[PBEsol, at 300 K with vibrations] tetragonal Al₂Si₅P₃ (I4̄m2, tetragonal): atomic volume at 300 K with phonon contributions (PBEsol) = 19.93 A^3/atom
[PBEsol, at 300 K with vibrations] cubic Ru₃Sn₇ (Im3̄m, cubic): atomic volume at 300 K with phonon contributions (PBEsol) = 20.57 A^3/atom [experiment: volume = 20.46 Å³/atom (293 K, diffraction)]
[PBEsol, at 300 K with vibrations] orthorhombic ScZr (Pmmn, orthorhombic): atomic volume at 300 K with phonon contributions (PBEsol) = 23.04 A^3/atom
[PBEsol, at 300 K with vibrations] cubic Tl₂Ba₂O₃ (I2₁3, cubic): atomic volume at 300 K with phonon contributions (PBEsol) = 20.76 A^3/atom
[PBEsol, at 300 K with vibrations] PmErCl6 (P-6): atomic volume at 300 K with phonon contributions (PBEsol) = 23.85 A^3/atom
[PBEsol, at 300 K with vibrations] hexagonal Lu₅NiPb₃ (P6₃/mcm, hexagonal): atomic volume at 300 K with phonon contributions (PBEsol) = 24.63 A^3/atom
[PBEsol, at 300 K with vibrations] orthorhombic Hf₂Ti₄CN (Immm, orthorhombic): atomic volume at 300 K with phonon contributions (PBEsol) = 14.92 A^3/atom
[PBEsol, at 300 K with vibrations] hexagonal MoAl₅ (P6₃22, hexagonal): atomic volume at 300 K with phonon contributions (PBEsol) = 15.34 A^3/atom [experiment: volume = 15.43 Å³/atom (diffraction)]
[PBEsol, at 300 K with vibrations] hexagonal Mg₂Ir₃Ge (P6₃/mmc, hexagonal): atomic volume at 300 K with phonon contributions (PBEsol) = 15.98 A^3/atom
[PBEsol, at 300 K with vibrations] spinel CuTi2S4 (Fd-3m): atomic volume at 300 K with phonon contributions (PBEsol) = 17.35 A^3/atom [experiment: volume = 17.89 Å³/atom (293 K, diffraction)]
[PBEsol, at 300 K with vibrations] hexagonal Yb₃AuIn₃Ge₂ (P6̄2m, hexagonal): atomic volume at 300 K with phonon contributions (PBEsol) = 22.51 A^3/atom [experiment: volume = 22.77 Å³/atom (293 K, diffraction)]
[PBEsol, at 300 K with vibrations] hexagonal Zr₅Tl₃Sn (P6₃/mcm, hexagonal): atomic volume at 300 K with phonon contributions (PBEsol) = 22.30 A^3/atom
[PBEsol, at 300 K with vibrations] tetragonal CaWO₄ (I4₁/a, tetragonal): atomic volume at 300 K with phonon contributions (PBEsol) = 12.99 A^3/atom [experiment: volume = 13.03 Å³/atom (diffraction)]
[PBEsol, at 300 K with vibrations] orthorhombic Cu₂ZnGa (Pnma, orthorhombic): atomic volume at 300 K with phonon contributions (PBEsol) = 12.90 A^3/atom
[PBEsol, at 300 K with vibrations] hexagonal Ti₂AlB₂ (P6̄m2, hexagonal): atomic volume at 300 K with phonon contributions (PBEsol) = 11.97 A^3/atom
[PBEsol, at 300 K with vibrations] orthorhombic NiSi₂P₃ (Cmc2₁, orthorhombic): atomic volume at 300 K with phonon contributions (PBEsol) = 17.08 A^3/atom
[PBEsol, at 300 K with vibrations] cubic NdZn (Pm3̄m, cubic): atomic volume at 300 K with phonon contributions (PBEsol) = 23.95 A^3/atom [experiment: volume = 24.45 Å³/atom (diffraction)]
[PBEsol, at 300 K with vibrations] Mg2Pd2In (P4/mbm): atomic volume at 300 K with phonon contributions (PBEsol) = 17.98 A^3/atom
[PBEsol, at 300 K with vibrations] hexagonal ThB₂ (P6/mmm, hexagonal): atomic volume at 300 K with phonon contributions (PBEsol) = 13.31 A^3/atom
[PBEsol, at 300 K with vibrations] Th3Bi4 (I-43d): atomic volume at 300 K with phonon contributions (PBEsol) = 31.21 A^3/atom
[PBEsol, at 300 K with vibrations] Zr₃AlC₂ MAX phase: atomic volume at 300 K with phonon contributions (PBEsol) = 15.76 A^3/atom
[PBEsol, at 300 K with vibrations] trigonal Rb₃Lu₃Te₂S₄ (P3̄m1, trigonal): atomic volume at 300 K with phonon contributions (PBEsol) = 28.59 A^3/atom
[PBEsol, at 300 K with vibrations] rhombohedral PrMgPdZn₃ (R3m, rhombohedral): atomic volume at 300 K with phonon contributions (PBEsol) = 18.08 A^3/atom
[PBEsol, at 300 K with vibrations] antiperovskite Sc₃AlN: atomic volume at 300 K with phonon contributions (PBEsol) = 16.87 A^3/atom
[PBEsol, at 300 K with vibrations] orthorhombic YbPdSn (Pnma, orthorhombic): atomic volume at 300 K with phonon contributions (PBEsol) = 21.62 A^3/atom
[PBEsol, at 300 K with vibrations] Er3Sc (Pm-3m): atomic volume at 300 K with phonon contributions (PBEsol) = 27.62 A^3/atom
[PBEsol, at 300 K with vibrations] hexagonal Zr₃Ta₂Ir₃N (P6₃/mcm, hexagonal): atomic volume at 300 K with phonon contributions (PBEsol) = 16.17 A^3/atom
[PBEsol, at 300 K with vibrations] tetragonal Nd₂SbTe (P4/mmm, tetragonal): atomic volume at 300 K with phonon contributions (PBEsol) = 31.31 A^3/atom
[PBEsol, at 300 K with vibrations] tetragonal Ga₃Si₅P₂ (I4̄m2, tetragonal): atomic volume at 300 K with phonon contributions (PBEsol) = 20.51 A^3/atom